Calculated properties

Within PET-OMAD-S (machine-learned potential), AuAgPb4 (P4/mmm) is found to have a K0 of 48 GPa. Within r²SCAN, KClO₂ (potassium chlorite) (Cmcm) is found to have a K0 of 23 GPa. RuNiNb₆ (Pm3̄) was studied in r²SCAN, where its K0 equals 205 GPa. Sr3MgZn2 (P4/mmm) was studied in r²SCAN, where its K0 equals 25 GPa. Tm₂TeS₂ (Immm) was studied in r2SCAN+rVV10, where its K0 equals 56 GPa. V₃ScB₈ (P6/mmm) was studied in r²SCAN, where its K0 equals 266 GPa. Within r²SCAN, Ca3V2O8 (C2/c) is found to have a K0 of 99 GPa. In experiments on Ca3V2O8 (trigonal whitlockite-related, R3c), the bulk modulus is 69 GPa (296 K, high-pressure synchrotron powder XRD). Within r2SCAN+rVV10, NbMn₂S₆ (R3̄) is found to have a K0 of 40 GPa. Within PET-OMat-S+D3(BJ) (machine-learned potential), GaAl₇P₃As₄Sb (Pm) is found to have a K0 of 74 GPa. Y3Ag2Si4 (C2/m) was studied in r²SCAN, where its K0 equals 96 GPa. Within r²SCAN, NaNdW₂O₈ (sodium neodymium tungstate) (I4̄) is found to have a K0 of 78 GPa. YCo2AlC (Cmcm) was studied in r²SCAN, where its K0 equals 149 GPa. Within r²SCAN, TaW3Mo4 (Pmmm) is found to have a K0 of 282 GPa. In₃CuNi₂ (P3̄m1) was studied in HSE, where its K0 equals 118 GPa. Within r²SCAN, Cu₃PdY₂ (Pmm2) is found to have a K0 of 92 GPa. Tl₂ZnSe₄ (P4̄2m) was studied in GGA-PBEsol, where its K0 equals 34 GPa.